[HSE] monoclinic Cu2 O7 V2 (space group No. 15): computed electronic band gap = 2.77 eV; vs measured: band gap 1.91 eV (optical absorption edge)
[HSE] orthorhombic Cu2 Rb2 Sn1 Te4 (space group No. 72): computed electronic band gap = 1.22 eV
[HSE] Ga4AlP4As (space group Imm2), +1.6% biaxial strain in the (010) plane, other dimensions held: computed electronic band gap = 2.10 eV
[PBE0] tetragonal As2 Ga3 P1 (space group No. 119): computed electronic band gap = 2.34 eV